Computed values

BaSrSnSe4 (Ama2), (100) surface plane, outermost layer a half-occupied layer of Ba, subsurface Se, from the bulk band edges / HSE06 / surface IP 5.12 eV
CuCrS2 (P3m1) / HSE06 / calculated electronic band gap 1.43 eV; vs expt.: CuCrS2 (R3m): band gap 0.83 eV (nanostructure, UV-vis-NIR absorption)
Zn4Si (I-42m), fixed Au4Si cell / PBEsol / frequency of the lowest Γ-point optical mode (negative values denote imaginary frequencies) -45.79 cm-1
ordered MoSe1.5S0.5 (P-6m2) / r²SCAN+rVV10 / zz component of the S electric-field-gradient tensor in its principal axis system -5.95 ×10²¹ V/m² / electric field gradient asymmetry η at the sulfur nucleus 0.00 / absolute value of the nuclear quadrupole coupling constant of sulfur 9.98 MHz / highest S NQR frequency 4.99 MHz